Simulation summary

Q: What does DFT-r2SCAN give for TaNb4Mn5 (P4/mmm)?
A: The ΔHf is -0.01 eV per atom.

Task: estimate the DFT (LDA) result for RbBrF6 (R-3m, no. 166).
Answer: ΔHf -1.74 eV per atom

Task: estimate the r2SCAN+rVV10 result for NiCu3Al2 (Cmmm, no. 65).
Answer: ΔHf -0.27 eV per atom

Q: What does DFT (LDA) give for Y4RuCu3 (P4/mmm, no. 123)?
A: The ΔHf is -0.25 eV per atom.

Task: estimate the PET-OMAD-S (machine-learned potential) result for MgV4GaC2 (P-6m2, no. 187).
Answer: ΔHf -0.45 eV per atom

Task: estimate the DFT-r2SCAN result for Ba2LaCo2TaO8 (P4/mmm, no. 123).
Answer: ΔHf -2.73 eV per atom

Task: estimate the r2SCAN+rVV10 result for TiRu2P3 (Pnma, no. 62).
Answer: ΔHf -0.83 eV per atom

Q: What does r2SCAN+rVV10 give for Ba3Au2P4 (C2/m, no. 12)?
A: The ΔHf is -0.94 eV per atom.

Task: estimate the DFT-HSE06 result for Pd5CdSb (P4/mmm, no. 123) (remark: doubtful: it includes the strain energy of another functional's geometry).
Answer: ΔHf -0.56 eV per atom

Task: estimate the DFT-r2SCAN result for YNiSi (P63/mmc, no. 194).
Answer: ΔHf -0.82 eV per atom

Task: estimate the DFT-r2SCAN result for Zr6RuCu5 (Cmmm, no. 65).
Answer: ΔHf -0.20 eV per atom

Q: What does rMS-RPBEl give for RuPt4 (R-3m, no. 166)?
A: The ΔHf is -0.01 eV per atom.

Q: What does r2SCAN+rVV10 give for CsLiThTe3 (Cmcm)?
A: The ΔHf is -1.44 eV per atom.

Task: estimate the r2SCAN+rVV10 result for Zn4BiSb7 (P21, no. 4).
Answer: ΔHf -0.02 eV per atom

Q: What does r2SCAN+rVV10 give for CsCdPdBr6 (C2, no. 5)?
A: The ΔHf is -0.92 eV per atom.

Q: What does DFT-r2SCAN give for YScCu2 (Amm2, no. 38)?
A: The ΔHf is -0.21 eV per atom.

Task: estimate the DFT-r2SCAN result for TmFePd6 (P4/mmm).
Answer: ΔHf -0.54 eV per atom

Q: What does DFT-PBEsol give for ordered TiS0.5Se0.5Te (P3m1, no. 156) (remark: doubtful: it includes the strain energy of another functional's geometry)?
A: The ΔHf is -0.82 eV per atom.

Q: What does DFT-r2SCAN give for Y3AgGa2 (P-3m1)?
A: The ΔHf is -0.56 eV per atom.

Task: estimate the AM05 result for Cu2Au2Ag (C2/c, no. 15) (remark: doubtful: it includes the strain energy of another functional's geometry).
Answer: ΔHf -0.01 eV per atom

Q: What does DFT-r2SCAN give for PON (I212121, no. 24)?
A: The ΔHf is -1.28 eV per atom.
As measured, PON (alloy, I-42d) has a formation enthalpy of -371.7 kJ/mol (298 K, high-temperature solution calorimetry in sodium molybdate melt).

Q: What does r2SCAN+U give for RbCrV2O7 (P2/c)?
A: The ΔHf is -2.40 eV per atom.

Task: estimate the DFT-r2SCAN result for RhPd9Pt2 (P4/mmm, no. 123).
Answer: ΔHf 0.01 eV per atom

Q: What does DFT-PBEsol give for Ru4Rh (I4/m)?
A: The ΔHf is 0.08 eV per atom.